r²SCAN+rVV10 run on Ca3N2H4 (space group R-3m) finished: formation energy ΔE_cp relative to the most competing phases = 44 meV atom⁻¹
DFT-r2SCAN run on Ga2CoY (space group Cmmm) finished: formation energy per atom = -0.53 eV atom⁻¹
DFT-r2SCAN run on NaSbS2 (space group C2) finished: magnetization M = 0.00 μB/atom
DFT-PBE run on (11-20) PtK2C2 surface (space group P-3m1), d_slab = 10.4 Å finished: valence band maximum below the vacuum level = 2.29 eV
DFT-r2SCAN run on Sn2LiAs2 (space group R-3m) finished: density = 5.47 g/cm3, formation energy ΔE_cp relative to the most competing phases = -22 meV atom⁻¹, cohesive energy of the solid = 3.06 eV atom⁻¹, electronic density of states at the Fermi level N(E_F) = 0.24 per eV per atom
DFT-r2SCAN run on MoTaBa2O6 (space group P4/mmm) finished: largest site-resolved magnetic moment = 1.32 μB, net magnetization = 0.00 T, energy change from FM to the most stable non-FM ordering = -357.4 meV per magnetic atom
r²SCAN+rVV10 run on KSbTe2 (space group I4/mcm) finished: density = 4.89 g/cm3, cohesive energy of the solid = 2.69 eV atom⁻¹, electronic density of states at the Fermi level N(E_F) = 0.054 per eV per atom
PBE+U run on VSnCl4 (space group I212121) finished: atomic volume = 30.6 A^3/atom
DFT-r2SCAN run on Ag3BaRa2P3 (space group P-62m) finished: calculated lowest direct bandgap = 0.68 eV
DFT-r2SCAN run on W2TiScB6 (space group Amm2) finished: G = 243.9 GPa, E = 569 GPa
DFT-r2SCAN run on CuFe2Ge (space group F-43m) finished: √⟨v_F²⟩ = 2.72 10⁵ m/s, difference in squared plasma frequency (majority spin minus minority spin) = 0.0 eV²
DFT-r2SCAN run on IrRuGeSi (space group P4mm) finished: formation energy per atom = -0.27 eV atom⁻¹
DFT-r2SCAN run on CuLaSi (space group P63/mmc) finished: density = 5.95 g/cm3, formation energy ΔE_cp relative to the most competing phases = -44 meV atom⁻¹, cohesive energy of the solid = 4.84 eV atom⁻¹, electronic density of states at the Fermi level N(E_F) = 0.25 per eV per atom
r²SCAN+D4 run on Ir2ZrThSb2 (space group R3m) finished: density = 11.37 g/cm3, formation energy ΔE_cp relative to the most competing phases = 24 meV atom⁻¹
DFT-HSE06 run on RbLiSO4 (space group I-4) finished: atomic volume = 17.0 A^3/atom; vs measured: RbLiSO4 (P21/c): volume 15.01 Å³/atom (diffraction)
WC run on AlGaInP3 (space group P3m1), ε_biax = +2% in the (0001) plane finished: harmonic mean of the directional hole effective masses = 0.209 m_0
DFT-PBE run on chalcopyrite MgSiAs2 (space group I-42d) finished: calculated width of the largest electronic gap close to E_F = 1.257 eV, calculated energy gap between occupied and unoccupied states = 1.257 eV; vs measured: band gap 1.83 eV
DFT-r2SCAN run on ScGeTe (space group P4/nmm) finished: atomic volume = 22.3 A^3/atom
DFT (LDA) run on wurtzite ZnS (remark: doubtful: it includes the strain energy of another functional's geometry) finished: formation energy per atom = -0.89 eV atom⁻¹; vs measured: ZnS (phase not stated): formation enthalpy -1.051 eV/atom (298 K)
DFT-HSE06 run on NbHS2 (space group R3m) finished: calculated lowest direct bandgap = 2.71 eV
DFT-r2SCAN run on Ba2NiCoO5 (space group C2) finished: largest site-resolved magnetic moment = 1.52 μB, net magnetization = 0.00 T, energy change from FM to the most stable non-FM ordering = -103 meV per magnetic atom
evGW0 from PBE run on Sn2LiRbO3 (space group R-3c) finished: E_g^dir (evGW₀) = 3.35 eV
DFT-r2SCAN run on NiPd2F6 (space group P42/mnm) finished: max. AM spin splitting = 0.19 eV, avg. altermagnetic splitting ΔE_avg = 0.043 eV, altermagnetic (AM) stabilisation energy ΔE = min(E_non-AM) − min(E_AM) = 7.5 meV per magnetic atom
RPBE run on sphalerite-type CdSe, +1% (001) biaxial strain, out-of-plane dimension fixed finished: harmonic mean of the directional hole effective masses = 0.160 m_0, ΔE vs. the undeformed cell = 1.115 meV atom⁻¹, average in-plane stress (tensile positive) = 0.808 GPa; vs measured: unstrained CdSe (P63mc): hole mass 0.6 m_e